DFT results

Within GGA-PBEsol, Ti3MoGa2 [P2/m] is found to have a volume of 15.2 Å³/atom.

Within CAM-B3LYP, ordered HfS1.5Se0.5 [Pm] (-1.5% biaxial strain in the (100) plane) is found to have a computed smallest direct gap of 4.141 eV.

In the lab, BiCu3S3 (P212121) shows a volume of 19.26 Å³/atom (diffraction). Within r²SCAN, wittichenite BiCu3S3 is found to have a volume of 19.2 Å³/atom.

Within r²SCAN, YHfAl [P4/nmm] is found to have a field gradient Vzz (Y) of -3.37 ×10²¹ V/m², a field gradient's asymmetry (Y) of 0.00, a field gradient Vzz (Hf) of -10.7 ×10²¹ V/m², a field gradient's asymmetry (Hf) of 0.00, a quadrupole coupling size (Hf) of 869 MHz and a highest NQR line (Hf) of 186 MHz.

A complex of substitutional S and F at an interstitial site in alpha-Ge was studied in HSE (remark: a level of S_Ge–F_i(0) may be missing), where its metastable transition level above valence band (0/-1) equals 0.44 eV and its metastable transition level below conduction band (0/-1) equals 0.30 eV.

Within r2SCAN+U, AlMoO4 [Cmmm] (at 300 K) is found to have a lattice thermal conductivity within one 100 nm grain (a) of 14 W/(m K), a lattice thermal conductivity within one 100 nm grain (b) of 11 W/(m K) and a lattice thermal conductivity within one 100 nm grain (c) of 17 W/(m K).

Within r2SCAN+rVV10, TiVTe4 [C2/m] is found to have a plasma frequency of 2.24 eV, a rms Fermi velocity of 3.37 ×10⁵ m/s, a resistivity times mean free path of 39.6 ×10⁻¹⁶ Ω m², a lowest plasma frequency of 1.49 eV, a highest plasma frequency of 2.64 eV and a resistivity times mean free path along best axis of 28.7 ×10⁻¹⁶ Ω m².

Within r²SCAN, AuIn [P63/mmc] is found to have a volume of 22.3 Å³/atom.

Within r²SCAN, ZrCrMn [Imma] is found to have an elastic constant (C44) of 62.2 GPa, an elastic constant (C55) of 67.9 GPa and an elastic constant (C66) of 69.3 GPa.

Within r²SCAN, Sr3AgAu3 [C2/m] is found to have a volume of 27.8 Å³/atom.

GeAsS glass (atomic ratio Ge:As:S = 28:21:51) was studied in a learned potential, where its density equals 3.245 g/cm³, its number density equals 37.275 atoms/nm³ and its mean coordination equals 2.751.

Within HSE, Li2Ga [Cmcm] (-2% uniaxial strain along [010]) is found to have a density of states within about 0.2 eV of the Fermi level of 0.195 states/eV per atom, an energy relative to the unstrained cell of 0.924 meV/atom and a uniaxial stress, positive in tension of -1.006 GPa.